Ba₅As₂OTe (No. 123), on the lattice of Ba5Sb2OTe / r²SCAN / G_Hill 18.72 GPa / E_VRH 45.57 GPa / c11 61.72 GPa / c12 11.00 GPa / c13 13.31 GPa
Ta₆PtAl (No. 200) / r²SCAN / elastic stiffness C11 405 GPa / elastic stiffness C12 122 GPa / elastic stiffness C44 87.5 GPa
MgNi₂Ga (No. 123), on the lattice of MgPt2Ga / GGA-PBEsol / lowest zone-centre optic mode frequency (negative when imaginary) 59.73 1/cm
Ti₂Fe₃Si (No. 194) / r²SCAN / optical reflectivity R at 450 nm 54 % / optical reflectivity R at 550 nm 59 % / optical reflectivity R at 633 nm 58 % / optical reflectivity R at 650 nm 58 %
Ba₂CuS₃ (No. 71) / r²SCAN / density ρ 4.46 g cm⁻³ / energy relative to the most stable decomposition products 41 meV per atom / cohesive energy 4.48 eV atom⁻¹ / DOS at E_F 0.11 per eV per atom
Rb₂Hg₃Br₈ (No. 12) / r2SCAN+rVV10 / hole effective mass along the b axis 1.5 m₀ / m_h* (∥ c) 1.6 m₀ / m_h* normal to the bc plane 20 m₀
dicopper tin trisulfide (No. 9) / BEEF-vdW / E_form -0.34 eV atom⁻¹; vs lab value: formation enthalpy -0.4557 eV/atom (powder, measured enthalpy of 2CuS + SnS reaction)
orpiment (As2S3) (P21/c), Pr on As's site, site 4e at 0.1 0.31 0.23 / HSE (remark: 4f levels left out) / (2+/0) transition level above the valence band 0.85 eV / (2+/0) transition level below the conduction band 1.87 eV / (0/1−) acceptor level above the valence band 2.42 eV / (0/1−) acceptor level below the conduction band 0.30 eV / (1−/2−) double acceptor level above the valence band 2.55 eV / (1−/2−) double acceptor level below the conduction band 0.17 eV
Ba₂Rh₃PdSn₄ (No. 115) / r²SCAN (remark: metallic, and in good metals electrons carry most of the heat) / κ_ph,min 0.43 W m-1 K-1
Hf₂TaWSi₂ (No. 31), 2 + 2 superlattice / PET-OMat-S (machine-learned potential) / V/N 17.2 Å^3/atom
Sc₂AgSn₄ (No. 139) / r²SCAN / product of resistivity and electron mean free path along the least favourable axis 17.0 ×10⁻¹⁶ Ω m²
KNaLiVTe₄ (No. 82) / DFT-LDA / E_form -0.56 eV atom⁻¹
C₃H₁₁AlOSi (No. 15) / r2SCAN+rVV10 / convex hull distance ΔE_hull 81 meV per atom / cohesive energy 4.01 eV atom⁻¹ / density ρ 1.15 g cm⁻³
disodium acetylide (No. 142) / r²SCAN / elastic stiffness C11 52.1 GPa / elastic stiffness C12 27.2 GPa / elastic stiffness C13 17.4 GPa / elastic stiffness C33 58.0 GPa / elastic stiffness C44 13.5 GPa / elastic stiffness C66 25.7 GPa
VP₄O₁₂ (No. 15) / r2SCAN+U / m_h* (∥ c) 8.5 m₀ / hole effective mass along the b axis 22 m₀
caesium iodate (No. 160), electrons in the conduction band / r2SCAN + SOC / thermopower S with 1e+18 carriers/cm³ at 600 K -539 μV K⁻¹ / thermopower S with 1e+19 carriers/cm³ at 600 K -342 μV K⁻¹ / thermopower S with 1e+20 carriers/cm³ at 600 K -160 μV K⁻¹ / thermopower S with 1e+21 carriers/cm³ at 600 K -66 μV K⁻¹
AgPtTeO6 (C2/c), at 600 K / r²SCAN / lattice thermal conductivity along the a axis 5.8 W m-1 K-1 / b-axis lattice thermal conductivity 5.3 W m-1 K-1 / LTC along the c-axis 1.7 W m-1 K-1
Mn(SeO3)2 (P21/c) / r2SCAN+U / fractional change in magnetic moment per fractional change in volume 0.14 / hydrostatic bulk modulus 36.3 GPa
Li3NbO4 (I-43m), interstitial Li / r2SCAN with HSE06 band edges (remark: further charges may be stable) / emission FWHM at 300 K for hole capture in charge state 0 0.70 eV
ScAgAu2 (Pmmn) / r²SCAN / density of states at the Fermi energy including spin-orbit interaction 0.45 per eV per atom
MgAg₄Ga₂ (No. 139) / r²SCAN / N_4d(E_F) of Ag in states/(eV·Ag atom) 0.037 / N_4s(E_F) of Ga in states/(eV·Ga atom) 0.079 / N_4p(E_F) of Ga in states/(eV·Ga atom) 0.26
bixbyite In2O3 (Ia-3), Sn on In's site next to a vacancy of In / HSE (remark: the host may rearrange around Sn_In–v_In(+1)) / (1+/2−) transition level above the valence band 1.83 eV / (1+/2−) transition level below the conduction band 0.78 eV
NdFe4Al8 (I4/mmm), (110) surface / r²SCAN / surface energy γ 1.88 J/m2
Rb₁₆MnFe₁₅F₄₈ (No. 69) / r2SCAN+U / V/N 14.6 Å^3/atom
wurtzite-kesterite CZSiS, point defect V_Zn, in the growth that favours it most / r2SCAN with HSE06 band edges (remark: further charges may be stable) / formation energy at the VBM for charge state +2 3.05 eV / formation energy at the VBM for charge state -1 2.54 eV / formation energy at the VBM for charge state -2 3.02 eV
Sc₈CO₃N₃ (No. 166) / r²SCAN / imaginary part of the interband dielectric function at 0.5 eV 40 / imaginary part of the interband dielectric function at 0.75 eV 7.8 / imaginary part of the interband dielectric function at 1 eV 5.5 / imaginary part of the interband dielectric function at 1.25 eV 9.0 / imaginary part of the interband dielectric function at 1.5 eV 7.4 / imaginary part of the interband dielectric function at 2 eV 4.9
HgBeTe₂ (No. 122), point defect Hᵢ / the study of a defect (r2SCAN, against HSE06's band edges) / ΔH_f of the defect at E_F = E_VBM + E_g/2 in its most favorable growth limit 1.96 eV
Cu₃MoO₃ (No. 38) / r²SCAN / density ρ 6.09 g cm⁻³ / energy relative to the most stable decomposition products 54 meV per atom / cohesive energy 4.83 eV atom⁻¹ / DOS at E_F 0.21 per eV per atom
LuFe5P3 (Pnma) / r²SCAN / magnetic moment per atom 0.00 μ_B/atom
amorphous silicon aluminum oxynitride (Si₀.₉₅Al₀.₀₅O₀.₇₅₂N₀.₈₁₅) / r2SCAN+rVV10 (remark: a learned potential made the glass) / minimum thermal conductivity κ_min at 300 K from the Cahill model 1.4 W m-1 K-1 / κ_min (Cahill-Pohl, high-T limit) 1.9 W m-1 K-1 / speed of sound (longitudinal) 8.41 km/s / v_T 4.93 km/s
Mg₄PdZn₃ (No. 123) / r²SCAN / average Bader charge of Mg 1.55 e / average Bader charge of Pd -1.86 e / average Bader charge of Zn -1.45 e
Pb₂Ti₃O₈ (No. 12), (110) surface, 16.0 Å film / LDA+U (remark: doubtful: it includes the strain energy of another functional's geometry) / surface energy γ 0.87 J/m2